DFT results

At the r2SCAN level, Y4Pd12Al (Im-3m) shows a volume of 17 Å³/atom. At the r2SCAN level, SrZnS2 (Cmc21) shows a volume of 24 Å³/atom. At the r2SCAN level, TmCuMo2O8 (C2/c) shows a volume of 11 Å³/atom. At the r2SCAN level, Ti3Al2C2 (R-3m) (without spin polarization) shows a volume of 13 Å³/atom. As measured, CsLu7S11 (Cmce) has a volume of 25.13 Å³/atom (293 K, diffraction). At the revPBE+D3 level, CsLu7S11 (Cmce) shows a volume of 24 Å³/atom. At the PET-OMAD-S (machine-learned potential) level, AgAuAl2 (P4mm) shows a volume of 16 Å³/atom. At the r²SCAN+rVV10 level, Cs3InO3 (C2/m) shows a volume of 25 Å³/atom. According to PET-OMAD-S (machine-learned potential), AlIn3Ga4As6Sb2 (Pm) has a volume of 26 Å³/atom. According to r2SCAN, TaAs2 (C2/m) has a volume of 18 Å³/atom. According to r²SCAN+U, Na4CaFe4(PO4)6 (C2) has a volume of 12 Å³/atom. At the r2SCAN level, BaMg3In3 (Pmmn) shows a volume of 27 Å³/atom. At the r2SCAN level, Ti3Mn2Ag (P4/mmm) shows a volume of 14 Å³/atom. At the r2SCAN level, LaNi3ZnAl (P2/m) shows a volume of 16 Å³/atom. At the PET-MAD-S 1.6 (machine-learned potential) level, Ge4Si7C (P3m1) (+1.5% isotropic strain within the (0001) plane) shows a volume of 20 Å³/atom. At the r2SCAN level, ScZrCu2Sn2 (P3m1) shows a volume of 19 Å³/atom. According to PBEsol+D3(BJ), Ga5P4Sb (I-4m2) has a volume of 21 Å³/atom. At the r2SCAN level, Ni2Zn5 (P4/mbm) shows a volume of 13 Å³/atom. According to r²SCANh, Ge23N32Te (R-3m) (without spin polarization) has a volume of 10 Å³/atom. According to BEEF-vdW, HfSeTe (P3m1) (pressurized to 1.5 GPa) has a volume of 28 Å³/atom. According to MACE-MPA-0 (machine-learned potential), NaLu2NbO6 (R3) (R3 configuration, 75% heteroatomic pairs) has a volume of 13 Å³/atom. According to r²SCAN+rVV10, AlO(NO3) (P-1) has a volume of 11 Å³/atom. According to r2SCAN, Nb3C2P (P63/mmc) has a volume of 13 Å³/atom. According to r2SCAN, Bi2Cu5B4O14 (P-1) has a volume of 12 Å³/atom. According to MACE-MPA-0 (machine-learned potential), InGaGe2O7 (Imma) has a volume of 10 Å³/atom. Measurements on BaAu2O4 (I41/a) find a volume of 15.14 Å³/atom (diffraction). According to HSE06, BaAu2O4 (I41/a) has a volume of 15 Å³/atom. At the r2SCAN level, HfZrZn (P63/mmc) shows a volume of 20 Å³/atom. At the GFN1-xTB (tight binding) level, TiIr7 (Fm-3m) (-1% isotropic strain within the (001) plane) shows a volume of 15 Å³/atom. At the LDA level, Ba2ZrS2Te2 (I4/mmm) shows a volume of 30 Å³/atom. According to r2SCAN, SrMg5Al2 (Immm) has a volume of 25 Å³/atom. As measured, MgMoN2 (P63/mmc) has a volume of 9.68 Å³/atom (298 K, diffraction). According to r²SCAN+rVV10, rocksaline MgMoN2 has a volume of 10 Å³/atom. At the PBEsol level, CoNi2Li (P4/mmm) shows a volume of 11 Å³/atom. According to r²SCAN+rVV10, Lu2CBr2 (R-3m) has a volume of 22 Å³/atom.